DFT results

AlGa3As2Sb2 [P3m1], -2% equibiaxial strain in (11-20)
functional: DFT (PBEsol)
energy relative to the unstrained cell: 7.583 meV/atom
mean in-plane stress, positive in tension: -2.452 GPa

Nb8La3O24 [C2/m]
functional: r2SCAN meta-GGA
shear modulus: 78 GPa
Young's modulus: 206 GPa

MgTe [R3m]
functional: r2SCAN+rVV10
energy of formation: -0.89 eV/atom
experiment: MgTe (P63mc): formation enthalpy -208 kJ/mol (powder, tabulated experimental enthalpy)

Nb2CuAs [P21/m]
functional: r2SCAN meta-GGA
interband ε2 (3 eV): 17
interband ε2 (5 eV): 12

Ni2Pd [I4/mmm]
functional: r2SCAN meta-GGA
unscreened plasma energy of free electrons: 6.68 eV
least unscreened plasma energy over polarisations: 6.18 eV
plasmonic quality −ε1/ε2 at 633 nm: 1.1
sunlight absorbed by an opaque piece: 26 %
daylight through a 10 nm film: 26 %
width of hyperbolic range: 0.00 eV

In2MnF6 [P-1], at a temperature of 300 K
functional: r2SCAN+U
frequency below which heat is carried (50%): 48 cm-1
frequency below which heat is carried (90%): 218 cm-1

LaCuO3(10-14)/Co2MnAl(110) interface
functional: r2SCAN+rVV10
work of separation: 3.97 J/m²
shortest distance across: 1.85 Å
contact potential: 0.84 eV

hexagonal perovskite Ta4Ba5O15, V(O), Wyck. 6i, x/a = 0.16, y/b = 0.84, z/c = 0.39
functional: r2SCAN with HSE06 band edges
remark: further charges may be stable
unpaired electrons (charge +2): 0.00
unpaired electrons (charge +1): 1
unpaired electrons (charge 0): 0.00

antifluorite Mg2Ge [Fm-3m]
functional: r2SCAN meta-GGA
static permittivity: 19.6
experiment: static permittivity 21.7

Si(001)–Au2Ga interface
functional: r2SCAN with HSE06 band edges
remark: this method failed its lab check
electron barrier: 0.72 eV
hole barrier: 0.40 eV

PdCs2Sb2 [Cmcm], at a temperature of 300 K
functional: r2SCAN+rVV10
lattice thermal conductivity (a): 0.31 W/(m K)
lattice thermal conductivity (b): 0.28 W/(m K)
lattice thermal conductivity (c): 0.54 W/(m K)

InMgBa4(110) [P4/mmm], d_slab = 12.0 Å
functional: r2SCAN meta-GGA
mean distance to the nearest neighbour: 3.608 Å
distance between the film's outermost nuclei: 9.260 Å
shortest distance between two atoms: 3.586 Å